CsCl-type MgRh by BLYP -> atomic volume 15.9 Å^3/atom [expt.: volume 14.88 Å³/atom (diffraction)]
WGeC$_2$ (No. 160) by DFT-r2SCAN -> bulk resistivity × MFP, basal plane 13.89 10⁻¹⁶ Ω m², ρλ along the c-axis 22.00 10⁻¹⁶ Ω m²
Mg$_3$Al$_2$O$_6$ (No. 12) by DFT (LDA) -> TD-DFT optical penetration depth δ$_p$ at λ = 30.4 nm 23.4 nm, TD-DFT optical penetration depth δ$_p$ at λ = 58.4 nm 6.9 nm, R(30.4 nm) from TDDFT 0.68 %, R(58.4 nm) from TDDFT 20.8 %
TaNTe (Pmmn) by r2SCAN+rVV10 -> crystallographic density D$_x$ 8.44 g/cc, energy relative to competing phases 105 meV atom⁻¹, atomization energy per atom 6.06 eV atom⁻¹, density of states at the Fermi level 0.15 per eV per atom
Mn$_2$TiRuO$_6$ (No. 146) by r2SCAN+U -> ΔE$_f$ -2.18 eV atom⁻¹
zinc-blende BP (F-43m) by DFT-PBEsol -> compression modulus 169 GPa [expt.: bulk modulus 169 GPa]
Sr$_2$Co$_2$O$_5$ (No. 47) by r2SCAN linear response, mean field -> Néel temperature in the mean-field approximation (linear response) 1204 K
TeO3 (R-3c) by diffusion Monte Carlo on cohesion (with LDA's fixed nodes) -> cohesive energy E$_{coh}$ from diffusion quantum Monte Carlo 3.24 eV atom⁻¹
Tl2BaHgSe4 (I222) by DFT-HSE06 -> computed direct gap E$_g$^dir 2.09 eV
fcc copper, +2% [111] uniaxial strain by EAM (force field) -> atomic volume 11.9 Å^3/atom [expt.: unstrained Cu (Fm-3m): volume 11.83 Å³/atom (diffraction)]
WSiC$_2$ (No. 115) by revPBE -> density of states within about 0.2 eV of the Fermi energy 0.471 states/eV per atom
Tl$_2$BaTe$_2$ (No. 166) by DFT-HSE06 -> computed direct gap E$_g$^dir 2.22 eV
LuOCl (Pmmn) by G₀W₀@r2SCAN (with r2SCAN's spin-orbit coupling added) -> computed lowest direct energy gap at the G0W0 level including spin–orbit interaction 7.53 eV, computed offset of the smallest direct gap above the band gap in G0W0 with SOC 0.38 eV
CsLi$_2$Sb (No. 225) by HSE06, of the electrons alone, at long wavelengths -> double refraction 0.000, optical index n 2.870
chromium tantalate (No. 65), start: r²SCAN by spin-polarised G₀W₀@r2SCAN (with PBEsol+U's spin-orbit coupling added) -> fundamental gap from one-shot GW on top of r2SCAN with SOC included 2.09 eV, splitting between majority- and minority-spin CBMs in r²SCAN-based G0W0 with spin-orbit interaction 0.00 eV, energy of the lowest unoccupied d level above the conduction band minimum (G0W0 on r2SCAN, with SOC) 0.00 eV
K2TiAs2O6 (R-3m) by DFT-r2SCAN -> ΔE$_f$ -2.08 eV atom⁻¹
dicesium disulfide (No. 71) by r2SCAN+rVV10 -> ΔE$_f$ -1.15 eV atom⁻¹
MnRhCuSb (No. 216) by DFT-r2SCAN -> atomic volume 15.3 Å^3/atom
Ba$_2$CrF$_6$ (No. 14) by r2SCAN+U -> crystallographic density D$_x$ 4.69 g/cc
layered perovskite strontium orthotitanate, P = 8 GPa by GW (G₀W₀@PBEsol) -> computed band-gap energy 4.02 eV [expt.: Sr2TiO4 (I4/mmm) at ambient pressure: band gap 3.5 eV (powder, UV-Vis against BaSO4)]
ordered Ta$_{0.25}$Nb$_{0.75}$ (No. 123) by DFT-PBE -> computed band-gap energy 0.00 eV
RbZnPS$_4$ (No. 82) by r2SCAN+rVV10 -> net magnetic moment μ 0.00 μB/atom
cubic strontium disilicide by DFT-PBE -> net magnetic moment μ 0.00 μB/atom
tungsten diselenide (No. 187) by r2SCAN+D4 -> minimum splitting between the top two valence bands near the VBM 1.32 eV, effective hole mass m$_h$* along the direction of smallest mass 0.91 m0, maximum eigenvalue of the hole effective-mass tensor 1.03 m0, separation ΔE between the top valence band and the next lower band at the hole band edge 1.44 eV, avg. intralayer hole eff. mass 1.03 m0 [expt.: WSe2 (single layer, P63/mmc): hole mass 0.54 m_e (monolayer, film, ARPES)]